Simulation summary

Crystal  Space group  System  Method  Remark  Result  measured
RePCl9  P-1  -  r²SCAN+rVV10  -  V_zz(Re) -16.4 ×10²¹ V/m²; rhenium electric field gradient (EFG) asymmetry parameter 0.13; abs(C_Q) for Re 768 MHz; highest nuclear quadrupole resonance frequency of rhenium 230 MHz; V_zz(P) -0.48 ×10²¹ V/m²; phosphorus electric field gradient (EFG) asymmetry parameter 0.52  -
SnI2  No. 156  in the unit cell of PbI2  AK13  -  computed electronic band gap 2.8 eV  SnI2 (C2/m): optical gap = 2.57 eV (the direct exciton band, at 13 K, by polarised reflectivity, on a single crystal)
TaCoSi  R-3m  -  HISS+SOC  -  computed electronic band gap 0.7 eV  -
GeSe/phosphorene van der Waals heterostructure  -  -  r²SCAN+rVV10 with HSE06 band edges  -  electron barrier from phosphorene into GeSe 0.612 eV  -
Rb2ZnCl4  No. 139  in the unit cell of Rb2CdCl4  PBEsol  -  lowest zone-center optical phonon frequency (negative if imaginary) -74.65 cm⁻¹; ε_∞ (isotropic average) 2.792; isotropically averaged refractive index n(λ → ∞) 1.671; optical anisotropy Δn (n_e − n_o) -0.068  -
Ti3Sn7O20  No. 65  N(O) defect, site multiplicity 4, Wyckoff letter h, frac. coords 0.19 0 0.5  r²SCAN with HSE06 band edges  -  (0/-) level relative to the valence band maximum 1.99 eV; (0/-) level's depth below the conduction band minimum 1.72 eV  -
KMo2S4  No. 3  -  r2SCAN  -  mean Bader atomic volume of potassium 22.0 Å³; mean Bader atomic volume of molybdenum 12.5 Å³; mean Bader atomic volume of sulfur 25.0 Å³  -
Pb2CdS2Se  No. 139  Bi(Pb) defect, substituted fraction x = 1/10  BEEF-vdW  -  DOS within ~0.4 eV of E_F 0.158 states/eV per atom  -
MnPdPtZn  No. 119  -  r2SCAN  -  density of states at the Fermi level 0.16 per eV per atom  -
Ag2SnTeS2  No. 44  Fe(Sn) defect, at the chemical potential limit most favorable to the defect  r²SCAN+rVV10 with HSE06 band edges  further charges may be stable  midgap formation energy 0.82 eV  -
AgCuAl2S4  No. 82  temperature: 300  r2SCAN  -  c-axis phonon thermal conductivity κ_ph at T = 300 K (Boltzmann transport equation, r²SCAN meta-GGA) 1.80 W/mK  -
ferroelectric LiNbO3  -  -  r2SCAN  -  lattice parameter a 5.136 angstrom  a = 5.151, c = 13.865 Å (300 K, diffraction)